{"formula": "Rh5Pd", "sg": "P4/mmm", "xc": "r²SCAN", "formation energy [eV/atom]": 0.04}
{"formula": "BaVC", "sg": "P4_2/mmc", "xc": "r²SCAN", "formation energy [eV/atom]": 0.42}
{"formula": "Ta2TiSiC4", "sg": "P3m1", "case": "P3m1 order with 20% unlike pairs", "xc": "GGA-PBEsol", "formation energy [eV/atom]": -0.02}
{"formula": "Nb5Ga4", "sg": "P6_3/mcm", "xc": "r²SCAN", "formation energy [eV/atom]": -0.42}
{"formula": "Be4PoTe3", "sg": "P-43m", "xc": "HSE06+D3", "formation energy [eV/atom]": -0.36}
{"formula": "zircon-type LuPO4", "sg": "I4_1/amd", "xc": "vdW-DF2", "formation energy [eV/atom]": -3.13, "experiment": "formation enthalpy -3.378 eV/atom (powder, 298.15 K, oxide-melt solution calorimetry)"}
{"formula": "CaCr6Sn", "sg": "Cmcm", "xc": "r²SCAN", "formation energy [eV/atom]": -0.09}
{"formula": "CuSc2Ti5O14", "sg": "P-1", "xc": "r²SCAN+U", "formation energy [eV/atom]": -3.18}